DFT results

At the DFT (LDA) level, CsNa2P [R3m] (remark: doubtful: it includes the strain energy of another functional's geometry) shows a formation energy of -0.30 eV per atom.

At the r2SCAN, against HSE06's band edges level, the F interstitial (F_{i}) in α-Bi2Mo3O12 shows a defect's donor level, below the conduction-band bottom of 2.56 eV, a defect's acceptor level, above the valence-band top of 1.13 eV and a defect's deepest level, from the nearer band edge of 1.13 eV.

At the DFT-r2SCAN level, LaOF [Pnma, no. 62] shows an elastic constant (C44) of 51.7 GPa, an elastic constant (C55) of 53.9 GPa and an elastic constant (C66) of 70.9 GPa.

According to r2SCAN+rVV10, Tl3HCl4 [Pmn21, no. 31] has a band centre from the valence band top (filled shells, Cl 3p) of -2.08 eV.

According to DFT-r2SCAN, Hf3SnO8 [P2, no. 3] has an electronic permittivity by r2SCAN of 4.32.

According to GLLB-SC, Y2SnTe4 [Cm, no. 8] (pressurized to 2 GPa) has a calculated smallest direct gap of 1.162 eV.

At the r2SCAN+rVV10 level, the PtPb3Bi(1 1 0) surface [P42/mnm, no. 136] (outermost layer Bi, subsurface 4 Pb) shows a tensile surface stress averaged over directions of 0.8 N/m.

At the r2SCAN+U level, MnCrSnO6 [P42nm, no. 102] (remark: without LO-TO splitting) shows a highest zone-center phonon of 792 cm⁻¹.

According to r2SCAN+rVV10, Ba4Te3F2 [C2/m, no. 12] has a bulk over shear modulus of 2.08, a longitudinal sound speed of 3.31 km/s, a transverse sound speed of 1.79 km/s, a mean sound speed of 2.00 km/s, a Debye temperature of 184 K and a minimum lattice thermal conductivity of 0.37 W/(m K).

According to DFT (LDA), α-KrF2 [I4/mmm] (at 2 GPa) (remark: without LO-TO splitting) has a highest zone-center phonon of 522 cm⁻¹.

At the DFT-r2SCAN level, Ir2CrAl [I4/mmm, no. 139] shows a shear modulus of 135 GPa, a Young's modulus of 343 GPa, a Poisson ratio of 0.27, a density of 14.1 g/cm³, a hydrostatic bulk modulus of 251 GPa and a universal anisotropy index of 0.60.

Experimentally, Mg8B5N10I (Imma) has a volume of 14.76 Å³/atom (diffraction). According to DFT-r2SCAN, Mg8B5N10I [Imma, no. 74] has a volume of 14.7 Å³ per atom.

According to r2SCAN+rVV10 with HSE06 band edges, a native Se interstitial (Se_{i}) in Cd4Te3Se [P-43m, no. 215] (in the growth regime where the defect forms most readily) has a formation energy with Fermi level in mid gap of 1.56 eV.

At the MACE-MPA-0 (machine-learned potential) level, a neutral Se-on-Te antisite defect (Se_{Te}) (next to 3 Cd and 1 Zn) in Cd3ZnSeTe3 [Pm, no. 6] (32-atom cell, μi = μi(pure element)) shows a formation energy of -0.24 eV.

According to DFT-r2SCAN, Al2SbO6 [P42/mnm, no. 136] has a calculated band gap with spin-orbit coupling of 0.00 eV.

According to MACE-MPA-0 (machine-learned potential), Zr5Zn [P4/mmm, no. 123] has a formation energy of -0.08 eV per atom.